{"formula": "HoTl (100)/Cu₂CdSiTe₄ (001) stack", "xc": "r2SCAN+rVV10", "remark": "this method failed a lab check: work of separation", "work of separation [J/m2]": 2.65}
{"formula": "TiAg₃NaSe₄", "sg": "#215", "xc": "PET-OMAD-S (machine-learned potential)", "softest optical mode frequency at q = 0 (negative if unstable) [cm⁻¹]": 34.20}
{"formula": "orthorhombic calcium titanium oxide", "case": "V_Ca defect, under the most favorable growth conditions for the defect", "xc": "r2SCAN with HSE06 band edges", "remark": "By its imaginary polar vibration the perfect crystal would distort at 0 K, and these numbers are for the undistorted form", "defect formation energy at mid-gap [eV]": 1.51}
{"formula": "Al₃Pd₂La", "sg": "#191", "xc": "r2SCAN", "dimensionless electron–phonon coupling (EPC) strength λ": 0.43, "percentage of the electron-phonon coupling constant λ from the three lowest branches [%]": 28, "T_c [K]": 0.53, "T_c^aniso [K]": 0.80, "superconducting transition temperature from the McMillan formula [K]": 0.60, "critical temperature T_c estimated with the Allen–Dynes equation [K]": 0.61, "measured": "superconducting temperature = 0.8 K"}
{"formula": "Al₂Au₅Cu₅", "sg": "#12", "xc": "r2SCAN", "reflectivity for light of wavelength 450 nm [%]": 52, "reflectivity for light of wavelength 550 nm [%]": 57, "reflectivity for light of wavelength 633 nm [%]": 79, "reflectivity for light of wavelength 650 nm [%]": 82}
{"formula": "CuLuSrSe₂S", "sg": "#63", "xc": "r2SCAN", "selenium electric field gradient (V_zz) [×10²¹ V/m²]": 7.80, "selenium electric field gradient (EFG) asymmetry parameter": 0.07, "sulfur electric field gradient (V_zz) [×10²¹ V/m²]": 4.05, "sulfur electric field gradient (EFG) asymmetry parameter": 0.66, "modulus of the sulfur nuclear quadrupole coupling e²Qq/h [MHz]": 6.80, "highest S NQR frequency [MHz]": 3.64}
{"formula": "C5H6O4Zn", "sg": "P2/c", "xc": "r2SCAN+rVV10", "B/G": 2.28, "longitudinal sound velocity [km s⁻¹]": 3.79, "transverse elastic wave velocity v_t [km s⁻¹]": 2.00, "Debye sound velocity v_D [km s⁻¹]": 2.23, "Debye temperature [K]": 318, "theoretical minimum κ_L [W/m·K]": 0.99}
{"formula": "LiGe₂N₃", "sg": "#36", "xc": "HSE06", "theoretical lowest direct bandgap [eV]": 4.38, "measured": "band gap = 4.16 eV"}
{"formula": "In₅FeLa", "sg": "#123", "xc": "r2SCAN", "stiffness coefficient c11 [GPa]": 110, "stiffness coefficient c12 [GPa]": 27.7, "stiffness coefficient c13 [GPa]": 37.6, "stiffness coefficient c33 [GPa]": 112, "stiffness coefficient c44 [GPa]": 32.9, "stiffness coefficient c66 [GPa]": 39.4}
{"formula": "CoAl2", "sg": "I4/mmm", "xc": "r2SCAN", "net magnetic moment μ [μB per atom]": 0.3}
{"formula": "Mg2AgAu", "sg": "P4/mmm", "xc": "r2SCAN", "bulk elastic modulus [GPa]": 80}
{"formula": "Sr2Mg(BO3)2", "sg": "R-3m", "case": "electrons", "xc": "HSE06 with spin–orbit coupling", "S (600 K, doping 1e+18 cm⁻³) [μV K⁻¹]": -499, "S (600 K, doping 1e+19 cm⁻³) [μV K⁻¹]": -304, "S (600 K, doping 1e+20 cm⁻³) [μV K⁻¹]": -129}